First-principles data

Task: estimate the PBE result for Ba2CrMoF6 (No. 139).
Answer: mass density 4.67 g/cm3, cohesive energy Ec 4.27 eV/atom and D(EF) 0.37 per eV per atom

Q: What does r2SCAN+rVV10 give for Na2LiInAs2 (No. 72)?
A: The magnetic moment per atom is 0.00 μB/atom.

Q: What does r2SCAN+U give for Pb2MnSiO6 (No. 15)?
A: The magnetic moment per atom is 0.30 μB/atom.

Task: estimate the PBEsol result for AuCu3-type YSn3.
Answer: mean Fermi speed 7.185 10⁵ m/s, Voigt–Reuss–Hill shear modulus 21.13 GPa, Hill-averaged Young's modulus 57.21 GPa, elastic tensor component C11 79.97 GPa, elastic tensor component C12 57.69 GPa and elastic tensor component C44 32.39 GPa

Q: What does r2SCAN+rVV10 give for Cs2AgCrCl6 (No. 164)?
A: The formation enthalpy is -1.77 eV/atom.

Task: estimate the r2SCAN+D3(BJ)-ATM result for a nanosheet of 2H-tin(IV) sulfide (No. 164) (2 ML).
Answer: cleavage energy 0.23 J/m²

Q: What does r2SCAN+U give for MgMo2O4 (No. 227)?
A: The atomic volume is 12.1 A^3/atom.

Task: estimate the SevenNet-l3i5 (machine-learned potential) result for Sc2TiSiO7(010) surface (No. 8) (13.0 Å thick film).
Answer: surface energy γ 1.19 J/m²

Task: estimate the r²SCAN result for GdAuSn (No. 216).
Answer: magnetic moment per atom 0.00 μB/atom

Task: estimate the PET-MAD-S 1.6 (machine-learned potential) result for antifluorite magnesium stannide (No. 225).
Answer: lowest optical phonon frequency at Γ (imaginary shown as negative) 187.5 cm-1

Q: What does r2SCAN+D4 give for ordered W0.5Mo0.5SeS (No. 187)?
A: The formation enthalpy is -0.82 eV/atom.

Task: estimate the PET-OMAD-S (machine-learned potential) result for RuCoNiAl3 (No. 99).
Answer: Voigt–Reuss–Hill shear modulus 96.09 GPa, Hill-averaged Young's modulus 244.4 GPa, elastic tensor component C11 254.9 GPa, elastic tensor component C12 154.9 GPa, elastic tensor component C13 119.1 GPa and elastic tensor component C33 310.8 GPa

Task: estimate the PBEsol, harmonic result for LaAcBr6 (No. 174).
Answer: lowest non-acoustic phonon frequency at Γ using the PBEsol functional (negative values denote imaginary modes) 65 cm-1, highest zone-centre vibrational frequency in PBEsol neglecting LO–TO splitting 153 cm-1, PBEsol frequency of the softest cell-doubling mode (negative values denote imaginary modes) 24 cm-1, largest imaginary phonon frequency from PBEsol (shown as negative, 0 if none) 0 cm-1, ω_max (PBEsol phonons) 174 cm-1 and ⟨ωph⟩ from PBEsol 102 cm-1

Q: What does r²SCAN give for Mn2CoGa (No. 166)?
A: The mass density is 7.62 g/cm3, the cohesive energy Ec is 3.66 eV/atom and the D(EF) is 0.52 per eV per atom.

Task: estimate the r2SCAN+D3(BJ) result for a nanosheet of SnSSe (No. 11) (2 ML).
Answer: cleavage energy 0.29 J/m²

Q: What does revPBE+D3(BJ) give for a nanosheet of alpha-magnesium dichloride (No. 166) (1 layer thick)?
A: The computed lowest direct band-gap energy E_dir is 6.229 eV.
Measurements on bulk MgCl2 (R-3m) find a band gap of 9.2 eV.

Q: What does PBEsol give for ordered Ga0.5In0.5N (No. 166)?
A: The mass density is 8.035 g/cm3, the average nearest-neighbor distance is 2.189 Å, the a is 3.138 Å, the unit-cell parameter c is 15.45 Å and the mean distance d_avg of the 6 nearest atoms from the Ga site is 2.154 Å.

Q: What does rev-vdW-DF2 give for Hg3Te2I2 (No. 155)?
A: The formation enthalpy is -0.17 eV/atom.

Q: What does r²SCAN give for Cs3PaO4 (No. 123)?
A: The magnetic moment per atom is 0.00 μB/atom.

Task: estimate the r²SCAN result for LaMnFeP2 (No. 119).
Answer: mass density 5.93 g/cm3, energy above the convex hull of competing phases 88 meV/atom, cohesive energy Ec 4.68 eV/atom and D(EF) 0.38 per eV per atom

Task: estimate the PET-MAD-S 1.6+D3(BJ) (machine-learned potential) result for a nanosheet of W2MoS6 (No. 8) (2 ML).
Answer: cleavage energy 0.52 J/m²

Task: estimate the LDA result for ordered W0.5Mo0.5Si2 (No. 65).
Answer: density of states N(E) averaged over approximately EF ± 0.2 eV 0.082 states/eV per atom

Task: estimate the r2SCAN+rVV10 result for beta-indium monoselenide.
Answer: mh* along the heaviest direction 1.74 mₑ, splitting between the top two valence bands at the VBM 1.17 eV, smallest vertical gap to the next band up among states near the conduction band edge 1.03 eV, minimum energy spacing between the highest and second-highest valence bands near the band edge 0.99 eV, energy separation between the CBM and the opposite-spin conduction band edge 0.00 eV and abs(Ev↑ − Ev↓) 0.00 eV
In the lab, InSe (hexagonal) shows a hole mass of 0.5 m_e (in the basal plane).

Task: estimate the PET-OMat-S+D3(BJ) (machine-learned potential) result for B3 zinc(II) oxide (+2.4% (001) biaxial strain) (remark: without LO-TO splitting).
Answer: top zone-centre optical mode 378 cm-1
Experiment gives unstrained ZnO (P63mc) a highest zone-centre phonon of 551.7 cm⁻¹ (single crystal, 10 K, inelastic neutron scattering).